rhombohedral NaRhO2(10-14) covered by cubic ScAuSn(100); r2SCAN+rVV10 with HSE06 band edges; valence offset (film less substrate): 1.60 eV; conduction offset (film less substrate): -1.49 eV
Rb2PuI2Cl4 (C2/m); r2SCAN+rVV10; distance to the next valence band of its spin: 0.12 eV
CuAl3 (P-3m1); revTPSS; volume: 14.7 Å³/atom
NaFeP2O6F2 (P21/c); r2SCAN+U; elastic constant (C46): -2.7 GPa
kravtsovite (PdAg2S), hole-type charge carriers; HSE06 + spin-orbit coupling; Seebeck coefficient at 300 K (doping 1e+18 per cm³): 2 μV/K; Seebeck coefficient at 300 K (doping 1e+19 per cm³): 2 μV/K; Seebeck coefficient at 300 K (doping 1e+20 per cm³): 2 μV/K; Seebeck coefficient at 300 K (doping 1e+21 per cm³): 7 μV/K
Mg2Ti3O8 (P6_3mc); DFT-r2SCAN (remark: has imaginary modes; without LO-TO splitting); highest zone-center phonon frequency: 734 cm-1
Bi2Sb2SeTe5 (Cm), applied [100]–[010] shear of +1.5%; r2SCAN+D3(BJ); mean distance to the nearest neighbour: 3.015 Å; shortest distance from Te to its first shell of neighbours: 2.983 Å; longest distance from Te to its first shell of neighbours: 3.234 Å
Sr2In3Bi3 (Pmmm); r2SCAN+rVV10; colour CIELAB (L*): 89; colour CIELAB (a*): 0.00; colour CIELAB (b*): 1; colour CIELAB (C*): 1
Bi2FeHfO6 (P2_1/c); r2SCAN+U; calculated band gap: 2.59 eV
BiCd2O2(PO4) (Cmc2_1); DFT-HSE06; calculated least direct gap: 4.21 eV; calculated band gap with spin-orbit coupling: 3.96 eV; calculated least direct gap with spin-orbit coupling: 4.02 eV
γ-BiB3O6; r2SCAN+rVV10; bulk modulus: 87 GPa; vs measured: BiB3O6 (C2): bulk modulus 38 GPa (high-pressure powder XRD)
Sc3CuO (Cmcm); LDA (VWN); calculated band gap: 0.00 eV
Nb3CrN3 (Immm); SevenNet-l3i5 (machine-learned potential); formation energy: -0.73 eV/atom
Sc3NiZn2 (P-3m1); PET-OMat-S (machine-learned potential); volume: 17.7 Å³/atom
A15 Nb3Ir, Ir 4f, reference: iridium, in space group 225; DFT-r2SCAN; binding energy from the Fermi level: 60.64 eV; binding energy shift: -0.16 eV; initial state part of the shift: -0.32 eV; screening part of the shift: 0.16 eV
SrAlSnH (P3m1); DFT-r2SCAN; elastic constant (C11): 118 GPa; elastic constant (C12): 31.4 GPa; elastic constant (C13): 17.9 GPa; elastic constant (C33): 58.8 GPa; elastic constant (C44): 31.5 GPa; elastic constant (C14): -11.3 GPa
Ga2AlB2N5 (Cm); MACE-MPA-0 (machine-learned potential); elastic Debye temperature: 799.0 K
MgZnMoO4 (Imma); r2SCAN+U shifted to the HSE06 gap; refractive index at 589 nm (along a): 2.16; refractive index at 589 nm (along b): 2.16; refractive index at 589 nm (along c): 2.56
1T-PtS2 (P-3m1); r2SCAN + spin-orbit coupling (remark: The undoped crystal's own electrons and holes change the coefficient by 10 μV/K or more up to 10¹⁸ per cm³ at 600 K and up to 10¹⁹ at 900 K, and the second set's often at heavier doping and lower temperature too. Those values, of which some even have their sign reversed, hang on the gap, and on giving electrons and holes the same relaxation time. r2SCAN usually makes a gap too narrow. HSE06 gives these bands a gap of 1.29 eV); undoped conductivity over relaxation time (a, 600 K): 0.0069 ×10¹⁸ per Ω m s; undoped conductivity over relaxation time (a, 900 K): 0.21 ×10¹⁸ per Ω m s; undoped conductivity over relaxation time (c, 600 K): 0.0064 ×10¹⁸ per Ω m s; undoped conductivity over relaxation time (c, 900 K): 0.18 ×10¹⁸ per Ω m s
Ba2In2O5 (Pmm2); DFT-r2SCAN; electrons per atom (filled shells, Ba 5p): 5.9; band centre from the valence band top (filled shells, Ba 5p): -11.18 eV; electrons per atom (filled shells, In 5s): 0.6; band centre from the valence band top (filled shells, In 5s): -5.29 eV; electrons per atom (filled shells, In 5p): 0.8; band centre from the valence band top (filled shells, In 5p): -3.12 eV
La2Ga7Al (P-4m2); DFT-r2SCAN; mean Bader charge (La): 1.45 e; mean Bader charge (Ga): -0.55 e; mean Bader charge (Al): 0.93 e
Ca6Sb3P (P2_1/c); r2SCAN+rVV10; mean Bader charge (Ca): 1.41 e; mean Bader charge (Sb): -2.11 e; mean Bader charge (P): -2.16 e
MgZnSeS (R3m), n-type carriers; HSE06 + spin-orbit coupling; Seebeck coefficient at 900 K (doping 1e+18 per cm³): -421 μV/K; Seebeck coefficient at 900 K (doping 1e+19 per cm³): -230 μV/K; Seebeck coefficient at 900 K (doping 1e+20 per cm³): -82 μV/K
YBi(PO4)2 (I-4m2), point defect Y_i; r2SCAN with HSE06 band edges; transition level above valence band (+3/+2): 2.91 eV; transition level below conduction band (+3/+2): 3.33 eV; transition level above valence band (+2/+1): 3.43 eV; transition level below conduction band (+2/+1): 2.81 eV
SrCuPF (P4/nmm); DFT-HSE06; formation energy: -1.84 eV/atom
Rb4BeP2 (R-3m); r2SCAN+rVV10; shear modulus: 8 GPa; Young's modulus: 20 GPa
Fe5Al2 (R-3m); r2SCAN + spin-orbit coupling; magnetic anisotropy constant: 1.15 MJ/m³; magnetic anisotropy energy: 0.12 meV per magnetic atom; magnetic anisotropy field: 1.7 T; magnetic hardness parameter: 0.73; bound on the energy product: 546 kJ/m³; spin magnetisation: 1.66 T
KTl4In5Se10 (211) surface (I4/mcm); r2SCAN+rVV10; surface energy: 0.44 J/m2
FeRhIr4 (Pmmm); DFT-r2SCAN; formation energy: -0.04 eV/atom
C12H16CaN12O16Rb2 (C2/m); r2SCAN+rVV10; hole mass (at 7° from [101]): 12 m_e; hole mass (along b): 36 m_e
Al2O3 (R3m), +3% biaxial strain in the (0001) plane, other dimensions held; rigid-ion Morse (force field); energy relative to the unstrained cell: 29.33 meV/atom; mean in-plane stress, positive in tension: 16.57 GPa
K2Na2Sn3S8 (C2/c); r2SCAN+rVV10; calculated least direct gap with spin-orbit coupling: 2.17 eV